Simulation summary

r2SCAN+rVV10 run on InSbTe2 (R3m) finished: one-dimensional r.m.s. amplitude of vibration of indium atoms at 298 K = 0.166 Å, one-dimensional r.m.s. amplitude of vibration of antimony atoms at 298 K = 0.132 Å, one-dimensional r.m.s. amplitude of vibration of tellurium atoms at 298 K = 0.128 Å
r²SCAN run on La8FeAg2 (C2/m) finished: largest local spin moment inside an integration sphere = 2.77 μ_B
HSE06 run on Ag2Cr2USe6 (C2/m) finished: calculated bandgap energy = 0.86 eV
r2SCAN+rVV10 run on Tl3TbBi2Se6 (C2/m) (remark: 4f levels left out) finished: energy above hull (E_hull) = 3 meV/atom, density = 7.87 g/cm3, E_form (SOC) = -0.801 eV per atom
HSE06 run on Cu2NiO2 (R-3m) (remark: doubtful: it relaxed to a cell whose proportions differ from the given one's by over 8%) finished: total magnetic moment per atom = 0.37 μ_B/atom
r2SCAN+rVV10 run on SnBi2Se (P2_1/m) finished: CIELAB lightness = 78, CIELAB a* (+ red, − green) = 1, CIE b* = 1, CIELAB chroma = 1
r²SCAN run on BaMgZn2Ga (Imm2) finished: unscreened Drude plasma energy = 4.44 eV, minimum Drude plasma frequency over polarization directions = 4.05 eV, lowest plasmon energy ħω_pl = 10.77 eV, −ε′/ε″ (633 nm) = 0.07, solar absorptance at zero transmittance = 40 %, visible light transmittance of a 10 nm film = 24 %
r2SCAN+rVV10 run on Cs2ThBrCl5 (I4mm) finished: magnitude of e²qQ/h at the Th site = 438 MHz, max. NQR freq. (Th) = 131 MHz, electric field gradient Vzz at Br = 2.08 ×10²¹ V/m², asymmetry parameter η of the Br EFG tensor = 0.00, magnitude of e²qQ/h at the Br site = 15.5 MHz, max. NQR freq. (Br) = 7.76 MHz
r2SCAN+U+rVV10 run on FeI2Cl2 (Cmmm) finished: Fe spin moment magnitude (with SOC) = 3.83 μ_B, I spin moment magnitude (with SOC) = 0.16 μ_B, Cl spin moment magnitude (with SOC) = 0.17 μ_B
r²SCAN run on LaMg2Al2 (I4/mmm) finished: hyperbolic bandwidth = 0.00 eV, mean imaginary part of the interband dielectric function from 800 to 2500 nm = 35
r2SCAN+rVV10 run on F-43m BN(100) on Fm-3m ScN(100) finished: ideal work of separation (W_sep) = 2.28 J/m², shortest interatomic distance across the interface = 1.48 Å, interface dipole = 1.39 eV
r²SCAN run on cryolite-type sodium hexafluoroscandate finished: atomic volume = 12.9 A^3/atom [measured: volume = 13.20 Å³/atom (diffraction)]
r²SCAN run on AgAuIn2O4 (P-6m2), absolute temperature 600 K finished: cubic-to-harmonic force ratio in percent at classical thermal displacements = 26, percentage share of four-phonon interactions in the scattering of heat-conducting phonons = 20, coherences' conductivity κC as a percentage of total lattice thermal conductivity = 3
r2SCAN+rVV10 run on ZrNi4P2 (P4_2/mnm), Ni_P^{0}, 28-atom host supercell finished: electronic density of states near the Fermi level (within about 0.4 eV) = 0.751 states/eV per atom
r²SCAN run on Ca2NiIrZn (Imm2) finished: ΔHf = -0.37 eV per atom
r²SCAN run on BaCaZnIn(110) surface (F-43m), slab thickness = 13.9 Å (remark: doubtful) finished: electronic density of states near the Fermi level (within about 0.2 eV) = 0.831 states/eV per atom
HSE06 run on KLiCdS2 (C2/m) finished: calculated bandgap energy = 3.03 eV
PET-MAD-S 1.6 (machine-learned potential) run on Zn4S2SeTe (R3m) finished: wavenumber of the lowest-lying optical phonon at the Brillouin zone centre (negative if imaginary) = 43.84 cm-1
r²SCAN run on ordered In0.6Al0.4As0.8Sb0.2 (Imm2) finished: direction-averaged hole mass mh (harmonic mean) = 0.128 m₀
r²SCAN run on Mg2ZrZn (Pmma) finished: Zr 4d PDOS per atom integrated over occupied states = 3.6, centre of gravity of the occupied Zr 4d states with respect to the Fermi energy = -1.47 eV, Zn 3d PDOS per atom integrated over occupied states = 9.9, centre of gravity of the occupied Zn 3d states with respect to the Fermi energy = -7.27 eV
r²SCAN run on Mg6SiO8 (Fm-3m) finished: electric field gradient Vzz at Mg = 0.97 ×10²¹ V/m², asymmetry parameter η of the Mg EFG tensor = 0.46, magnitude of e²qQ/h at the Mg site = 4.65 MHz, max. NQR freq. (Mg) = 1.34 MHz, electric field gradient Vzz at Si = 0.00 ×10²¹ V/m²
r²SCAN run on NiAu6Zn2 (C2/m) finished: g(EF) = 0.30 per eV per atom
r²SCAN run on ordered Rb4CI1.5Br1.5 (R-3m) finished: density = 3.51 g/cm3, decomposition energy (negative if stable) = 96 meV/atom, energy of cohesion = 3.12 eV per atom
HSE06 run on manganese bismuth telluride (R-3m) finished: calculated lowest direct bandgap = 1.19 eV [measured: band gap = 0.17 eV (single crystal, 30 K, infrared interband onset)]
r²SCAN run on Ba6SrZr(BO3)6 (R-3) finished: αe = 8.40, ⟨ħω_LO⟩ = 50 meV
r²SCAN run on ZnGaAl5 (P4/mmm) finished: hyperbolic bandwidth = 0.00 eV, mean imaginary part of the interband dielectric function from 800 to 2500 nm = 65
TASK run on methane (I-43m), under 1.5 GPa pressure (remark: doubtful) finished: direction-averaged hole mass mh (harmonic mean) = 1.863 m₀
HSE06 run on MoTiSiGe3 (C2), -2.25% (010) biaxial strain finished: calculated bandgap energy = 0.00 eV
HSE06 run on Ti2MnRh2AuAl2 (P-4m2) finished: atomic volume = 14.1 A^3/atom
r²SCAN run on Mg2Ag2Zn5Al (P4/mbm) finished: electric field gradient Vzz at Mg = -1.98 ×10²¹ V/m², asymmetry parameter η of the Mg EFG tensor = 0.18, magnitude of e²qQ/h at the Mg site = 9.52 MHz, max. NQR freq. (Mg) = 2.84 MHz, electric field gradient Vzz at Ag = 5.06 ×10²¹ V/m², asymmetry parameter η of the Ag EFG tensor = 0.91
r2SCAN+rVV10 run on fcc Pt (110) grown on tetragonal PbTiO3 (100) (remark: this method failed a lab check: work of separation) finished: ideal work of separation (W_sep) = 1.66 J/m²
r²SCAN run on Cm2O2S (P-3m1) finished: energy above hull (E_hull) = 0.0 meV/atom, energy of cohesion = 6.50 eV per atom, density = 10.36 g/cm3, net magnetisation = 0.00 μB per formula unit, E_form (SOC) = -3.242 eV per atom